Calculations on C19H30I2N5Rh [P1, triclinic] with r2SCAN+rVV10 yield an E_form of -0.11 eV/atom.
With r2SCAN+rVV10, we obtain for a random substitutional alloy of Cd0.886Mg0.114Se [F-43m, cubic] an E_form of -0.81 eV/atom.
Calculations on Ca2MnAs2 [Ibam, orthorhombic] with DFT (r2SCAN) yield an E_form of -1.17 eV/atom.
Calculations on half-Heusler MgCuSb with hybrid DFT (HSE06) yield an E_form of -0.37 eV/atom.
Calculations on YO(OH) [P21/m, monoclinic] with DFT (r2SCAN) yield an E_form of -2.87 eV/atom.
With DFT (r2SCAN), we obtain for BaCaCu2As2 [P-3m1] an E_form of -0.93 eV/atom.
Calculations on Rh2CdSi [P4/mmm] with DFT (r2SCAN) yield an E_form of -0.64 eV/atom.
With SevenNet-0 (machine-learned potential), we obtain for HoSb2O4Cl [P4/mmm] an E_form of -2.11 eV/atom.
With rev-vdW-DF2, we obtain for NbSe3 [P21/m, monoclinic] an E_form of -0.71 eV/atom.
Calculations on HfVO4 [C2/m, monoclinic] with r2SCAN+U yield an E_form of -3.13 eV/atom.
Calculations on beta-Si3N4 with r2SCAN+SOC yield an E_form of -1.28 eV/atom. Experimentally, it has a formation enthalpy of -828 kJ/mol (powder, 298.15 K, fluorine combustion calorimetry).
Calculations on Nb12Sn3Sb [Pmmm, orthorhombic] with DFT (r2SCAN) yield an E_form of -0.26 eV/atom.
With r2SCAN+rVV10, we obtain for PbInSeI [Pmn21, orthorhombic] an E_form of -0.55 eV/atom.
Calculations on LiCuO2 [C2/c] with r2SCAN+U yield an E_form of -1.24 eV/atom.
Calculations on beta-LaSc3(BO3)4 [R32] with DFT (r2SCAN) yield an E_form of -3.19 eV/atom.
With DFT (r2SCAN), we obtain for CuSc3O5 [P-6m2, hexagonal] an E_form of -3.20 eV/atom.
Calculations on SrAgGa3 [I-4m2, tetragonal] with DFT (r2SCAN) yield an E_form of -0.43 eV/atom.
Calculations on Sc3MgPt2 [Pmc21, orthorhombic] with DFT (r2SCAN) yield an E_form of -0.98 eV/atom.
With DFT (r2SCAN), we obtain for Ba3In2O5F2 [I4/mmm, tetragonal] an E_form of -2.79 eV/atom.
Calculations on Zn2AlAsO6 [P-31m, trigonal] with r2SCAN+rVV10 yield an E_form of -1.82 eV/atom.
Calculations on FePt4AgGa2 [P4/mmm, tetragonal] with DFT-LDA (remark: not the ground state; doubtful: it includes the strain energy of another functional's geometry) yield an E_form of -0.34 eV/atom.
With hybrid DFT (HSE06), we obtain for Mo2Ag2NiAl3 [P4mm, tetragonal] an E_form of 0.10 eV/atom.
Calculations on AlLaSn [I4/mmm, tetragonal] with DFT (r2SCAN) yield an E_form of -0.61 eV/atom.
Calculations on HfAgGe [I4/mmm, tetragonal] with DFT (r2SCAN) yield an E_form of -0.40 eV/atom.